Simulation summary

| compound | space group | case | method | remark | result | lab value |
|---|---|---|---|---|---|---|
| tetragonal KCuF₃ | I4/mcm, no. 140 | for T = 300 K | r²SCAN | - | lattice thermal conductivity within one 100 nm grain (a) 1.6 W/(m K); lattice thermal conductivity within one 100 nm grain (b) 1.6 W/(m K); lattice thermal conductivity within one 100 nm grain (c) 2.4 W/(m K) | - |
| monoclinic Na₂CdSnSe₂S₂ | C2, no. 5 | - | r2SCAN+rVV10 | - | hole mass (along b) 1.3 m_e; hole mass (at 4° from a) 1.4 m_e; hole mass (at 4° from the normal to the ab plane) 2.1 m_e | - |
| triclinic GaSe₂ | P1̄, no. 2 | - | r2SCAN+rVV10 | - | formation energy -0.47 eV/atom | - |
| (100)-oriented tetragonal CeCoGe₃ surface | I4mm, no. 107 | slab thickness = 10.6 Å | LDA | doubtful: it includes the strain energy of another functional's geometry | surface energy 1.35 J/m2 | - |
| Pd8InGe2 | Immm | - | r²SCAN | - | states at the Fermi level per eV per atom of its element (Pd 4d) 0.22; states at the Fermi level per eV per atom of its element (In 5s) 0.077; states at the Fermi level per eV per atom of its element (In 5p) 0.28; states at the Fermi level per eV per atom of its element (Ge 4s) 0.064; states at the Fermi level per eV per atom of its element (Ge 4p) 0.34 | - |
| orthorhombic Li₃BrCl₂ | Imm2, no. 44 | - | PBEsol | - | volume 21.5 Å³/atom | - |
| MgAl2Te4 | I-4 | at 600 K | r2SCAN+rVV10 | - | lattice thermal conductivity 2.4 W/(m K); isotopically pure lattice thermal conductivity 2.4 W/(m K); lattice thermal conductivity in 100 nm grains 1.7 W/(m K); lattice thermal diffusivity 1.9 mm²/s; isochoric heat capacity 1.26 MJ/(m³ K); heat capacity weighted anharmonic linewidth percent of frequency 2.0 | - |
| monoclinic Na₃GaP₂O₈ | C2/m, no. 12 | - | r²SCAN | - | lattice constant a 8.367 Å; lattice constant b 5.284 Å; lattice constant c 6.990 Å; density 3.532 g/cm³; mean distance to the nearest neighbour 1.720 Å; β of the conventional cell 90.63 ° | - |
| HfCu4In | F-43m | - | r²SCAN | - | plasma frequency 3.88 eV; rms Fermi velocity 4.06 ×10⁵ m/s; resistivity times mean free path 14.3 ×10⁻¹⁶ Ω m² | - |
| monoclinic MnTi₂S₆ | C2/m, no. 12 | - | r2SCAN+rVV10 | - | bulk over shear modulus 1.95; longitudinal sound speed 4.46 km/s; transverse sound speed 2.46 km/s; mean sound speed 2.74 km/s; Debye temperature 303 K; minimum lattice thermal conductivity 0.72 W/(m K) | - |
| monoclinic K₂Se₂O₇ | C2/c, no. 15 | - | HSE06 | - | computed least direct gap 5.42 eV; computed band gap with spin-orbit coupling 5.35 eV | - |
| monoclinic Y₃Ag₂Sn₄ | C2/m, no. 12 | - | r²SCAN | - | nearest neighbours (Ag–Sn) 2.76 Å; nearest neighbours (Y–Ag) 3.08 Å; nearest neighbours (Y–Sn) 3.17 Å | - |
| PtScTaO6 | P42nm | - | r²SCAN | - | hole mass (in the ab plane) 2.0 m_e; hole mass (along c) 26 m_e | - |
| Sr2ScO3F | P4/nmm | (101) surface, ending in O (out of ScO) over Sc (out of ScO) and OF | r²SCAN | - | surface energy 0.80 J/m2 | - |
| rhombohedral Na₄ZnAs₂ | R3̄m, no. 166 | -1.6% (0001) biaxial strain | HSE06 | - | lowest optical phonon at the zone centre (negative if imaginary) 40.21 cm⁻¹ | - |
| Heusler UNi₂Sn | - | - | r²SCAN | - | interband ε2 (0.5 eV) 59; interband ε2 (0.75 eV) 63; interband ε2 (1 eV) 43; interband ε2 (1.25 eV) 33; interband ε2 (1.5 eV) 21; interband ε2 (2 eV) 18 | - |
| Rb3TcO4 | I-42m | +2% uniaxial strain along [100] | r²SCAN | doubtful | hole mass (harmonic mean over directions) 5.587 m_e | - |
| Fm3̄m Co(100)/Fm3̄m SrO(100) | - | - | r2SCAN+rVV10 | this method failed a lab check: work of separation | work of separation 0.992 J/m² | - |
| SrY2Si6 | P6/mmm | - | r²SCAN | - | plasma frequency 5.28 eV; rms Fermi velocity 6.60 ×10⁵ m/s; resistivity times mean free path 12.6 ×10⁻¹⁶ Ω m²; lowest plasma frequency 4.00 eV; highest plasma frequency 5.82 eV; resistivity times mean free path along best axis 10.7 ×10⁻¹⁶ Ω m² | - |
| cubic Ba₂CdIrO₆ | Fm3̄m, no. 225 | - | r²SCAN | - | energy above hull 0.0 meV/atom; cohesive energy 4.87 eV/atom; density 7.76 g/cm³; formation energy with spin-orbit coupling -1.947 eV/atom | - |
| orthorhombic SrZn₅ | Cmcm, no. 63 | - | r²SCAN | - | volume 18.7 Å³/atom | SrZn5 (Pnma): volume = 19.59 Å³/atom (diffraction) |
| KAgLa2Br8 | P2/m | - | r2SCAN+rVV10 | - | volume 35.4 Å³/atom | - |
| tetragonal Ba₃MnO₅ | I4/mcm, no. 140 | - | r2SCAN+U | - | nearest neighbours (Mn–O) 1.77 Å; nearest neighbours (Ba–O) 2.66 Å | - |
| BaCaAs2 | P-6m2 | - | r2SCAN+rVV10 | - | hole mass (in the ab plane) 0.82 m_e; hole mass (along c) 0.63 m_e | - |
| monoclinic Sr₂Pd₆In | C2/m, no. 12 | - | r²SCAN | - | states at the Fermi level 0.32 per eV per atom | - |
| amorphous In71Sn29 oxide | - | - | r2SCAN+rVV10 | a learned potential made the glass | density 6.83 g/cm³ | - |
| La4MnOSe6 | P63mc | - | r²SCAN | - | thermal pressure at 300 K (a) 2.9 MPa/K; thermal pressure at 300 K (b) 2.9 MPa/K; thermal pressure at 300 K (c) 2.6 MPa/K | - |
| triclinic Ni₃(PO₄)₂ | P1̄, no. 2 | - | r2SCAN+U | - | bulk modulus 99 GPa | - |
| Pbcn W₂C(010)/F4̄3m BeS(110) | - | - | r2SCAN+rVV10 | this method failed a lab check: work of separation | work of separation 2.25 J/m² | - |
| hexagonal Mg₂ZnBN₃ | P6₃/mmc, no. 194 | - | r2SCAN shifted to the HSE06 gap | - | computed onset above band gap 0.03 eV; onset of direct absorption at 10 per μm 5.32 eV; direct absorption at 589 nm 0.78 per μm; efficiency of an ideal solar cell 0.5 μm thick by direct absorption 19.7 % | - |
| Ga2MoO6 | P42/mnm | holes | r2SCAN + spin-orbit coupling | The undoped crystal's own electrons and holes change the coefficient by 10 μV/K or more up to 10¹⁸ per cm³ at 900 K, and the second set's often at heavier doping and lower temperature too. Those values hang on the gap, and on giving electrons and holes the same relaxation time. r2SCAN usually makes a gap too narrow. HSE06 gives these bands a gap of 2.00 eV | highest power factor over relaxation time (300 K) 5.4 ×10¹⁰ W/(m K² s); highest power factor over relaxation time (600 K) 14 ×10¹⁰ W/(m K² s); highest power factor over relaxation time (900 K) 24 ×10¹⁰ W/(m K² s) | - |
| rhombohedral Ni₃B | R3̄c, no. 167 | - | r²SCAN | - | magnetic moment 0.00 μB/atom | - |